With r²SCAN+rVV10, we obtain for cubic thallium hexachlorostannate (Tl2SnCl6) (Fm-3m, no. 225) a cell volume per atom of 26.7 A^3/atom. In the lab, it shows a volume of 27.53 Å³/atom (diffraction).